First-principles data

r2SCAN+rVV10 gives C<sub>22</sub>H<sub>30</sub>N<sub>12</sub>NiO<sub>8</sub> (P-1, triclinic) a distance to the convex hull of 186 meV per atom, a cohesive energy of 4.75 eV/atom and a ρ of 1.66 g cm⁻³. DFT (PBEsol) predicts that Fe2Co3In (C2/m) has an atomic volume of 12 Å3/atom. DFT (r2SCAN) predicts that Co<sub>3</sub>Ni (P4/mmm, tetragonal) has a Co 3d partial density of states at the Fermi level per eV per Co atom of 0.64 and a Ni 3d partial density of states at the Fermi level per eV per Ni atom of 0.63. DFT (r2SCAN) gives K<sub>2</sub>Se<sub>5</sub> (C2/m, monoclinic) (P = 4 GPa) an atomic volume of 25 Å3/atom. DFT (r2SCAN) gives Rh<sub>2</sub>PdSn<sub>4</sub> (C2/m, monoclinic) a Bader volume averaged over Rh sites of 19.4 Å^3, a Bader volume averaged over Pd sites of 20.1 Å^3 and a Bader volume averaged over Sn sites of 20.9 Å^3. r2SCAN+U predicts that Li<sub>2</sub>AgPuBr<sub>8</sub> (P-1, triclinic) has a Bader volume averaged over Li sites of 4.1 Å^3, a Bader volume averaged over Ag sites of 19.1 Å^3, a Bader volume averaged over Pu sites of 19.2 Å^3 and a Bader volume averaged over Br sites of 39.2 Å^3. DFT (r2SCAN) predicts that Cr<sub>2</sub>CoRh (I4/mmm, tetragonal) has a nearest-neighbour bond length d(Co–Rh) of 2.59 angstrom and a nearest-neighbour Cr–Cr distance of 2.59 angstrom. DFT (r2SCAN) gives CeSi (Pnma, orthorhombic) a ΔH<sub>f</sub> of -0.7 eV/atom. r2SCAN with HSE06 band edges predicts that a missing Nb atom in Nb<sub>2</sub>Pd<sub>3</sub>Se<sub>8</sub> (Pbam, orthorhombic) (defect formation energy minimized over growth conditions) has a defect formation energy of the +3 charge state for E<sub>F</sub> at the valence band edge of 2.51 eV, a defect formation energy of the +1 charge state for E<sub>F</sub> at the valence band edge of 2.01 eV, a defect formation energy of the 0 charge state for E<sub>F</sub> at the valence band edge of 2.53 eV, a defect formation energy of the -1 charge state for E<sub>F</sub> at the valence band edge of 3.24 eV, a defect formation energy of the -2 charge state for E<sub>F</sub> at the valence band edge of 4.88 eV and a defect formation energy of the -3 charge state for E<sub>F</sub> at the valence band edge of 6.07 eV. DFT (r2SCAN) predicts that CaCuAs<sub>2</sub> (Pnma, orthorhombic) has a Fermi-level density of states of 0.50 per eV per atom. DFT (r2SCAN) predicts that Ti<sub>4</sub>WIr<sub>3</sub> (P4/mmm, tetragonal) has a plasma frequency of 4.11 eV, a √⟨v_F²⟩ of 3.50 ×10⁵ m/s, a ρλ of 10.8 ×10⁻¹⁶ Ω m², a minimum plasma energy ħω_p of 2.16 eV, an ω<sub>p</sub>,max of 4.79 eV and a ρ × λ (best axis) of 8.03 ×10⁻¹⁶ Ω m². DFT (r2SCAN) predicts that EuPdF<sub>6</sub> (R-3, rhombohedral) has an atomic volume of 16 Å3/atom. SevenNet-l3i5 (machine-learned potential) gives ordered Mg<sub>0.25</sub>Hg<sub>0.75</sub>S<sub>0.5</sub>Te<sub>0.5</sub> (Pm, monoclinic) (+1.6% biaxial (001) strain at constant perpendicular cell length) (remark: without LO-TO splitting) a highest Γ-point phonon frequency of 292 cm⁻¹. DFT (r2SCAN) gives Y<sub>4</sub>PdZn<sub>2</sub>Al (R-3m, rhombohedral) an interband ε<sub>2</sub> averaged over 800–2500 nm of 26. HSE06 + spin-orbit coupling gives holes in InO(OH) (Pmn2<sub>1</sub>, orthorhombic) a maximum PF/τ at 300 K of 20 ×10¹⁰ W/(m K² s), a maximum PF/τ at 600 K of 50 ×10¹⁰ W/(m K² s) and a maximum PF/τ at 900 K of 60 ×10¹⁰ W/(m K² s). hybrid DFT (HSE06) gives BaCuSbSe3 (P21/m) a ΔH<sub>f</sub> of -0.9 eV/atom. hybrid DFT (HSE06) predicts that ZnPdPt<sub>2</sub>O<sub>6</sub>(010) (Cmmm, orthorhombic) (top layer a half layer of ZnPd, then 2 O, from the bulk band edges) has an E<sub>vac</sub> − E<sub>CBM</sub> of 1.9 eV. As measured, ScOBr (Pmmn) has a volume of 20.36 Å³/atom (293 K, diffraction). r2SCAN+D3(BJ) gives ScOBr (Imma, orthorhombic) an atomic volume of 20 Å3/atom. TASK predicts that Mg<sub>11</sub>SbZn<sub>6</sub>S<sub>18</sub> (P1, triclinic) has a maximum spin magnetic moment on a single atom of 0.318 Bohr magnetons. r2SCAN with HSE06 band edges predicts that a missing Sc atom in monoclinic Sc<sub>2</sub>O<sub>3</sub> (most favourable growth environment for this defect, position 4i, (x, y, z) = (0.19, 0, 0.14)) (remark: further charges may be stable) has an E<sub>form</sub> (E<sub>F</sub> at midgap) of 1.02 eV. r2SCAN+rVV10 predicts that TlAgThSe<sub>3</sub> (Cmcm, orthorhombic) (absolute temperature 300 K) has an ω at 50% κ<sub>ph</sub> accumulation of 49 cm⁻¹ and an ω at 90% κ<sub>ph</sub> accumulation of 139 cm⁻¹. r2SCAN+U predicts that Sr2CrF6 (P42/mnm) has an energy separation to the next valence band of the same spin of 0.00 eV. DFT (r2SCAN) predicts that the La<sub>5</sub>Si<sub>3</sub>/Si(001) interface, with interfacial In has an interfacial energy σ of 0.12 J/m2. r2SCAN shifted to the HSE06 gap + spin-orbit coupling predicts that Tl<sub>2</sub>CaP<sub>2</sub>O<sub>6</sub> (R-3m, rhombohedral) has an absorption threshold for vertical transitions at α = 1 μm⁻¹ of 4.71 eV, a calculated offset of the absorption onset above the band gap of 0.28 eV, an absorption threshold for vertical transitions at α = 10 μm⁻¹ of 5.05 eV, a direct absorption coefficient at 589 nm of 0.00 per μm and an ideal solar cell efficiency for a 0.5 μm thick absorber with direct absorption only of 0.0 %. DFT (r2SCAN) gives Li solute in Ru a d(SFE)/dc of -38.375 mJ/m² per at.%, a stacking-fault energy γ<sub>SF</sub> of the unalloyed metal of 702.062 mJ/m² and a solute relaxation volume of -1.197 Å^3. DFT (r2SCAN) gives Ca<sub>5</sub>LaIn<sub>6</sub> (Cmmm, orthorhombic) a ΔH<sub>f</sub> of -0.6 eV/atom. r2SCAN+U and HSE06 predicts that CaLaFeMoO<sub>6</sub> (Pc, monoclinic) has an elastic constant C<sub>44</sub> of 90.4 GPa, an elastic constant C<sub>55</sub> of 73.7 GPa, an elastic constant C<sub>66</sub> of 76.6 GPa, an elastic constant C<sub>15</sub> of 2.7 GPa, an elastic constant C<sub>25</sub> of 3.0 GPa and an elastic constant C<sub>35</sub> of -7.9 GPa. PBEsol+DMFT gives a Bi dopant on a Mo site (site 1 of 2) in Mo<sub>2</sub>VSnS<sub>8</sub> (P3m1, trigonal) (1 in every 6 substituted) a largest long-lived d-shell local moment in the paramagnetic state of 0.624 Bohr magnetons and a largest instantaneous d-shell moment m<sub>inst</sub> of 1.854 Bohr magnetons. DFT (r2SCAN) gives TiSiO4 (I41/amd) a ΔH<sub>f</sub> of -3.1 eV/atom. DFT (r2SCAN) predicts that Ta<sub>8</sub>B<sub>11</sub> (Imm2, orthorhombic) has a Fermi-level density of states of 0.23 per eV per atom. hybrid DFT (HSE06) predicts that a Sn dopant on an In site in BiInS<sub>3</sub> (P2<sub>1</sub>/m, monoclinic) has a (+/-) CTL above the VBM of 1.50 eV and a (+/-) CTL below the CBM of 0.47 eV. DFT (r2SCAN) gives IrCo<sub>4</sub>Ni<sub>3</sub> (P3m1, trigonal) (remark: without LO-TO splitting) a highest Γ-point phonon frequency of 293 cm⁻¹.